## COS (R3m)
TM results
calculated minimum direct band gap: 5.184 eV

## Fe3GaN (R-3m)
r2SCAN meta-GGA results
zz component of the Fe electric-field-gradient tensor in its principal axis system: 3.86 ×10²¹ V/m²
Fe-site field-gradient asymmetry parameter: 0.94
zz component of the Ga electric-field-gradient tensor in its principal axis system: 1.08 ×10²¹ V/m²
Ga-site field-gradient asymmetry parameter: 0.00
Ga quadrupolar coupling constant C_Q (absolute value): 4.47 MHz
highest zero-field quadrupole resonance frequency of the Ga nuclei: 2.23 MHz

## VFe3Ir12 (P4/mmm, no. 123)
r2SCAN meta-GGA results
calculated band gap in the presence of spin-orbit coupling: 0.00 eV

## SrAgZn2In (Imm2, no. 44)
AM05 results
volume: 22 Å³/atom

## Li6Zr6HCl18 (P1)
r2SCAN meta-GGA results
rigidity modulus: 14.1 GPa
elastic modulus: 35.4 GPa
Poisson's ratio (μ): 0.25
density: 3.10 g/cm3
incompressibility K: 23.6 GPa
elastic anisotropy index Aᵁ: 0.40

## VP2O7 (P-1, no. 2)
r2SCAN+U shifted to the HSE06 gap results
n (λ = 589 nm, E at 15° to b): 1.76
refractive index n at 9° from [100] (λ = 589 nm): 1.84
n (λ = 589 nm, E at 30° to c): 2.00

## La4MgAg (P4/mmm, no. 123)
r2SCAN meta-GGA results
interband contribution to ε_2 at 0.5 eV: 55
interband contribution to ε_2 at 0.75 eV: 50
interband contribution to ε_2 at 1 eV: 41
interband contribution to ε_2 at 1.25 eV: 32
interband contribution to ε_2 at 1.5 eV: 28
interband contribution to ε_2 at 2 eV: 20

## Fm-3m NbN(100) covered by Cmcm ZrSi2(021)
r2SCAN+rVV10 results
separation work: 1.78 J/m^2
shortest distance across the interface: 1.91 Å
Φ(ZrSi2) − Φ(NbN): 1.82 eV

## AlOCl/WSi2N4 heterobilayer
r2SCAN+rVV10 with HSE06 band edges results
conduction band lineup (AlOCl measured from WSi2N4): 1.52 eV

## Fm-3m CaSe(100)/P2_1/c ZrO2(111) interface
r2SCAN+rVV10 with HSE06 band edges results
valence band lineup (CaSe measured from ZrO2): 2.66 eV
conduction band lineup (CaSe measured from ZrO2): 0.304 eV

## CuAl3Sb2Te2 (P-4m2)
full matrix elements in PBEsol, on HSE06's bands results
mobility of holes computed using the full matrix elements: 370 cm² V⁻¹ s⁻¹

## Rb2NpS3 (C2/m, no. 12)
r2SCAN+rVV10 results
largest magnetic moment from the spin density integrated over an atomic sphere: 2.97 Bohr magnetons

## Ho2ScNi2 (R-3, no. 148)
r2SCAN meta-GGA results
density: 8.01 g/cm3
energy relative to the most stable decomposition products: 14 meV per atom
DOS at the Fermi level: 0.91 per eV per atom

## P6_3mc MoN(10-10) covered by C2/m TaSb2(001)
r2SCAN+rVV10 results
separation work: 3.20 J/m^2
shortest distance across the interface: 2.01 Å
Φ(TaSb2) − Φ(MoN): -0.53 eV

## Hf2Fe2Co5 (Fmmm)
r2SCAN meta-GGA results
distance between nearest iron atoms: 2.31 Å
distance between nearest cobalt atoms: 2.32 Å
Fe–Co nearest-neighbor distance: 2.42 Å
Hf–Co nearest-neighbor distance: 2.69 Å

## Eu2VO4 (C2/m, no. 12)
r2SCAN+U results
volume: 13 Å³/atom
experiment: Eu2VO4 (I4/mmm): volume = 13.06 Å³/atom (diffraction)

## CaLa2IrO6 (P21/c)
r2SCAN meta-GGA results
zz component of the Ca electric-field-gradient tensor in its principal axis system: 1.46 ×10²¹ V/m²
Ca-site field-gradient asymmetry parameter: 0.99
Ca quadrupolar coupling constant C_Q (absolute value): 1.44 MHz
highest zero-field quadrupole resonance frequency of the Ca nuclei: 0.276 MHz
zz component of the La electric-field-gradient tensor in its principal axis system: -11.3 ×10²¹ V/m²
La-site field-gradient asymmetry parameter: 0.29

## wurtzite GaAs (P63mc), Si on Ga's site
r2SCAN with HSE06 band edges results
(0/1+) CTL above the VBM: 1.34 eV
(0/1+) CTL below the CBM: 0.01 eV
experiment: GaAs (cubic, F-43m): defect level below the conduction band = 6 meV, or 0.006 eV (for Si, 298 K, donor); GaAs (zincblende, F-43m): defect level below the conduction band = 0.0058 eV (for Si, donor, Ga site)

## Sr2RhPd3Sn4 (P-4m2, no. 115)
r2SCAN meta-GGA results
total DOS at the Fermi energy calculated with SOC: 0.56 per eV per atom

## glassy Si0.57Sc0.24La0.19O1.148N0.425
r2SCAN meta-GGA results
remark: a learned potential made the glass
formation energy: -2.717 eV atom⁻¹

## Ni3Sn4 (C2/m, no. 12)
r2SCAN meta-GGA results
average linear thermal expansion coefficient at 300 K: 13.7 ppm/K
mean coefficient of linear thermal expansion from 300 to 1000 K: 14.3 ppm/K
α_L (full QHA, 300 K): 14.9 ppm/K
electronic thermal expansion coefficient α_el: 0.1 ppm/K
average Gruneisen parameter at 300 K: 1.98
thermal pressure coefficient at 300 K: 4.5 MPa/K
experiment: linear thermal expansion coefficient = 13.7 10⁻⁶/K (monoclinic)

## Cs4Y3UTe8 (R-3m)
r2SCAN+rVV10 results
per-atom electron population of the occupied Te(5s) states: 1.7
occupied Te 5s band center relative to the valence band maximum: -11.34 eV
per-atom electron population of the occupied Te(5p) states: 4.8
occupied Te 5p band center relative to the valence band maximum: -2.80 eV

## HfZrC2 (P4/mmm, no. 123)
DFT-LDA results
ΔE_f: -1.0 eV atom⁻¹

## Ba4Mg3Ga (P4/mmm, no. 123)
r2SCAN meta-GGA results
Drude plasma frequency: 3.21 eV
root mean square (RMS) electron velocity on the Fermi surface: 4.49 ×10⁵ m/s
λ × ρ_0: 22.4 ×10⁻¹⁶ Ω m²
minimum unscreened plasma frequency: 2.65 eV
plasma frequency along the direction where it is highest: 3.46 eV
resistivity–mean free path product along the best axis: 19.3 ×10⁻¹⁶ Ω m²